First-principles data

In4 Te4 Zr1 (space group P-1, No. 2), uniaxial strain ε = +2% along [001] by N12 -> calculated energy gap 0.00 eV
Ge2 Se1 Te1, ultrathin sheet, bilayer, parallel stacking, Se over Ge by LDA (VWN) -> calculated energy gap 0.00 eV
Hf3 N1 Si1 (space group Cmcm, No. 63) by optB88-vdW -> calculated energy gap 0.00 eV
SrTeO3 (space group P21/c) by GW (G0W0 from r²SCAN) -> calculated energy gap 5.99 eV
Ba2 N3 Pu1 (space group Cmcm, No. 63) by hybrid DFT (HSE06) -> calculated energy gap 1.06 eV
Br1 N3 Pb1 (space group P21/m, No. 11) by evGW0@PBEsol -> calculated energy gap 4.07 eV
C2H3ClOS (space group Pnma, No. 62) by r²SCAN+rVV10 -> calculated energy gap 4.18 eV
B1 O9 Pr3 W1 (space group P63, No. 173) by hybrid DFT (HSE06) (remark: 4f levels left out) -> calculated energy gap 4.89 eV
Mo1 Se4 V1 (space group P-6m2, No. 187) by r²SCAN+rVV10 -> calculated energy gap 0.10 eV
Ba1 Ni1 S3 (space group P63/mmc, No. 194) by hybrid DFT (HSE06) (remark: doubtful) -> calculated energy gap 0.63 eV
Cu2O (space group Pn-3m) by DFT (r2SCAN) -> calculated energy gap 0.79 eV; vs measured: optical gap = 2.0 eV (cuprite, cubic Pn-3m, single crystal, 300 K, Cu K-edge RIXS)
Ba1 Er2 Ni1 O5 (space group Immm, No. 71) by DFT (r2SCAN) -> calculated energy gap 1.21 eV
As1 Ga1 N1 Sr2 (space group P21/m, No. 11) by hybrid DFT (HSE06) -> calculated energy gap 0.00 eV
chalcopyrite MgSiAs2 (space group I-42d) by HSE06+D3 -> calculated energy gap 1.68 eV; vs measured: band gap = 1.83 eV
Al2 Ca1 Sb1 (space group P4/mmm, No. 123) by hybrid DFT (HSE06) -> calculated energy gap 0.00 eV
Mn5 Rh1 (space group P-62m, No. 189) by DFT-LDA -> calculated energy gap 0.00 eV
As1 Rh1 Sb1 (space group P21/c, No. 14) by hybrid DFT (HSE06) -> calculated energy gap 0.59 eV; vs measured: band gap = 0.4 eV (ceramic, 300 to 500 K, thermal gap, approximate, resistivity vs temperature)
Ge2 Rh4 Zn1 (space group P4/mmm, No. 123) by DFT (r2SCAN) -> calculated energy gap 0.00 eV
Cu4 Mg1 P2 (space group R-3m, No. 166) by BEEF-vdW -> calculated energy gap 0.00 eV
C5H9NO6S (space group P-1, No. 2), uniaxial strain ε = +1.5% along [001] by HSE06+D3 -> calculated energy gap 4.57 eV
Ag8 Nb1 (space group I4/mmm, No. 139) by PBEsol+DMFT -> calculated energy gap 0.00 eV
cadmium polonide (space group F-43m, No. 216) by HSE06+D3 -> calculated energy gap 0.27 eV
Ba2 O1 P2 Sr2 (space group I4/mmm, No. 139) by hybrid DFT (HSE06) -> calculated energy gap 1.24 eV
La11 O26 V4 (space group P-1, No. 2) by hybrid DFT (HSE06) -> calculated energy gap 0.11 eV
C8 Si5 Ti3 (space group P3m1, No. 156) by AM05 -> calculated energy gap 0.72 eV
Al1 Cs2 Sc1 Te4 (space group C2, No. 5), biaxially strained by +2% in the (001) plane by DD-r²SCANH -> calculated energy gap 3.66 eV
Co2 Ga4 Ru1 Y1 (space group R-3m, No. 166), (10-10) facet, slab thickness = 4.7 Å by hybrid DFT (HSE06) -> calculated energy gap 0.00 eV
In2SbAlP3As (space group Pm) by DFT (r2SCAN) -> calculated energy gap 0.00 eV
Mg3 Mn1 O4 (space group Cmmm, No. 65) by hybrid DFT (HSE06) -> calculated energy gap 3.88 eV
B4 C4 Ca1 Mg1 (space group P4/nbm, No. 125) by hybrid DFT (HSE06) -> calculated energy gap 1.30 eV
Ni8 Rh2 Sn1 (space group C2/m, No. 12) by hybrid DFT (HSE06) -> calculated energy gap 0.00 eV
Ir7 Zn1 (space group Fm-3m, No. 225) by hybrid DFT (HSE06) -> calculated energy gap 0.00 eV